DFT results

DFT-r2SCAN predicts that LaPdAs in P6₃/mmc has a ρλ figure of merit along the worst transport axis of 409 ×10⁻¹⁶ Ω m².
r2SCAN+SOC predicts that chromium trifluoride (CrF₃) in R-3c has a magnetization M of 0.75 Bohr magnetons per atom.
DFT-r2SCAN predicts that α-Sn in Fd-3m has a reflectance (λ = 450 nm) of 46 %, a reflectance (λ = 550 nm) of 42 %, a reflectance (λ = 633 nm) of 43 % and a reflectance (λ = 650 nm) of 43 %.
DFT-r2SCAN predicts that Mg₄AuZn in I422 has a total DOS at the Fermi energy calculated with SOC of 0.31 per eV per atom.
DFT-r2SCAN gives FePt3 in P63/mmc a number of electrons in occupied 3d states per Fe atom of 6.4, a DOS-weighted average of E − EF over occupied Fe 3d states of -4.13 eV, a number of electrons in occupied 5d states per Pt atom of 9.0 and a DOS-weighted average of E − EF over occupied Pt 5d states of -3.66 eV.
DFT-HSE06 predicts that TbCu4In in F-43m has a 300 K thermoelectric power (TEP) without doping of 10 μV K⁻¹, a 600 K thermoelectric power (TEP) without doping of 19 μV K⁻¹ and a 900 K thermoelectric power (TEP) without doping of 24 μV K⁻¹.
r2SCAN+SOC predicts that FrNaF₂ in P4/nmm has a valence-band spin splitting Δv of 0.00 meV, a spin-splitting coefficient αVB of 0.00 eV Å, a conduction-band spin splitting of 0.00 meV and a SOC-induced spin-splitting parameter α (conduction band) of 0.00 eV Å.
DFT-HSE06 predicts that InAlSe₂ in C2/c has a calculated band gap of 0.57 eV.
Boltzmann equation in PET-MAD, on a structure that the potential relaxed and DFT didn't gives TiTaIrPtSi2 in Pmm2 (temperature: 300) an average lattice thermal conductivity at room temperature from the Boltzmann transport equation with a machine-learned potential of 33.25 W/mK, a maximum directional lattice thermal conductivity κ_lat at room temperature (BTE with MLIP force constants) of 35.22 W/mK, a MLIP-BTE phonon thermal conductivity at room temperature, minimised over all directions of 30.75 W/mK, an anisotropy factor κ_lat(max)/κ_lat(min) at room temperature from the BTE with MLIP force constants of 1.15, an orientation-averaged phonon thermal conductivity at room temperature excluding phonon-isotope scattering (BTE with MLIP force constants) of 33.92 W/mK and a phonon ⟨Γ/ω⟩ at room temperature (MLIP, BTE) of 0.27 %.
r2SCAN+rVV10 predicts that indium monoselenide (InSe) in C2/m (at 600 kelvin) has a κL ∥ a (within one 100 nm grain) of 1.7 W/mK, a b-axis lattice thermal conductivity of a single 100 nm grain of 1.6 W/mK and a lattice thermal conductivity along the c axis within a single 100 nm grain of 0.78 W/mK.
r2SCAN+rVV10 and r2SCAN gives Sn₄TeS₃ in Pm a hole Fröhlich coupling constant of 0.769, a hole polaron binding energy of 19 meV and an average LO phonon energy of 25 meV.
DFT-PBEsol gives In2Ga4As3NSb2 in P1 (remark: doubtful: it relaxed to a cell whose proportions differ from the given one's by over 8%) an InGa₂As₂Sb–InGa₂N₂Sb mixing energy (Cm endmembers as reference) of 13.67 meV atom⁻¹.
DFT-PBEsol predicts that Al₃GaO₆ in Pc (+2% strain along the [010] axis, no transverse cell relaxation) has an elastic strain energy of 4.571 meV atom⁻¹ and an axial stress under uniaxial loading (tensile positive) of 8.244 GPa.
r2SCAN+U predicts that LiVO₂ in C2/m has a bulk elastic modulus of 130 GPa.
optB88-vdW gives La₂Pd₄Sn₃Ge in C222 a mean density of states in a window of roughly ±0.4 eV centred on EF of 0.565 states/eV per atom.
DFT-PBEsol predicts that In₅Sb₃S in P6₃/mcm has a volume per atom of 25.6 Å³ per atom.
r2SCAN+U gives In₆PuO₁₂ in R-3 a Bader partial charge averaged over In sites of 1.99 e, a Bader partial charge averaged over Pu sites of 2.71 e and a Bader partial charge averaged over O sites of -1.22 e.
an estimate of Ce³⁺'s light (PBEsol ΔSCF and a learned potential's force constants) gives Ca2Lu2Si2O9 in P21/c (site: Lu) a predicted full width at half maximum of each of the two Ce³⁺ emission sub-bands at room temperature of 155 meV.
DFT-r2SCAN predicts that the (110) surface of MnGeN2 in Pna21 (remark: may be polar) has an E_surf of 1.72 J/m2.
DFT-r2SCAN predicts that HfTi4Ru in C2/m has a stiffness coefficient c44 of 67.3 GPa, a stiffness coefficient c55 of 69.8 GPa, a stiffness coefficient c66 of 74.9 GPa, a stiffness coefficient c15 of 3.9 GPa, a stiffness coefficient c25 of -3.0 GPa and a stiffness coefficient c35 of -6.2 GPa.
DFT-r2SCAN gives Pb₂Cu(AsO₄)₂ in C2/m an energy separation to the next valence band of the same spin of 0.28 eV.
DFT-r2SCAN predicts that WMo₄Si₃ in I4/mcm has a bulk elastic modulus of 261 GPa.
DFT-r2SCAN predicts that CuAu4Zn2Ge in R-3m has a number of electrons in occupied 4s states per Ge atom of 1.8, a DOS-weighted average of E − EF over occupied Ge 4s states of -8.40 eV, a number of electrons in occupied 4p states per Ge atom of 3.2 and a DOS-weighted average of E − EF over occupied Ge 4p states of -4.13 eV.
DFT-HSE06 gives Nd₃BiO₆ in R-3 a largest principal value of the lattice thermal conductivity tensor at room temperature (HSE06, phonon BTE) of 2.35 W/mK.